Calculated properties

r²SCAN predicts that HfCrAl4 (space group Pmma) has a log moment slope with log volume of 2.29 and a hydrostatic bulk modulus of 103 GPa. HSE06 gives ZnPtF6 (space group R-3) an electronic permittivity of 2.75, a refractive index of 1.66, a birefringence of 0.030, a reflectance below the gap of 0.061 and an electronic polarisability of 8.66 Å³ per formula unit. r²SCAN gives monoclinic ZrTiIr2Sb2 (space group Pm) a calculated band gap of 1.21 eV. HSE06 gives hexagonal β-CuCNS a volume of 17.9 Å³ per atom. In the lab, CuCNS (Pbca) shows a volume of 16.53 Å³/atom (diffraction).